Simulation summary

At the r²SCAN level, Ce3PN5 [I4/mcm] shows an E above hull of 0.0 meV/atom, an atomization energy per atom of 5.90 eV/atom and a ρ_calc of 7.21 g/cm³. At the r²SCAN+U level, Zn3MnFe8O16 [P-4m2, tetragonal] shows an E above hull of 0.0 meV/atom and a ρ_calc of 5.21 g/cm³. At the r²SCAN+rVV10 level, CuSbS2 [P-1] shows an E above hull of 137 meV/atom, an atomization energy per atom of 3.46 eV/atom, a ρ_calc of 4.55 g/cm³ and a ΔHf (incl. SOC) of -0.187 eV/atom. When CuSbS2 (Pnma) is measured, the formation enthalpy is -126.9 kJ/mol (powder, 298 K, EMF with a Cu+ solid electrolyte). When CuSbS2 (chalcostibite, Pnma) is measured, the density is 4.959 g/cm³ (natural mineral, specific gravity). According to r²SCAN, AuIrS2 [C2/c, monoclinic] has an E above hull of 80 meV/atom, an atomization energy per atom of 4.47 eV/atom, a ρ_calc of 10.08 g/cm³ and a ΔHf (incl. SOC) of -0.351 eV/atom. At the r²SCAN+rVV10 level, TlCeP2Se6 [P2_1/c, monoclinic] shows an E above hull of 0.0 meV/atom, an atomization energy per atom of 3.79 eV/atom, a ρ_calc of 5.50 g/cm³ and a ΔHf (incl. SOC) of -0.769 eV/atom. At the r²SCAN+U level, CuNi2(PO4)2 [P-1] shows an E above hull of 13 meV/atom and a ρ_calc of 4.33 g/cm³. At the r²SCAN level, RaAl2O(BO3)2 [R32, rhombohedral] shows an E above hull of 16 meV/atom, an atomization energy per atom of 6.45 eV/atom, a ρ_calc of 3.74 g/cm³ and a ΔHf (incl. SOC) of -3.035 eV/atom. At the r²SCAN+U level, Tl2InPuBr6 [P2_1/c, monoclinic] shows an E above hull of 32 meV/atom and a ρ_calc of 5.62 g/cm³.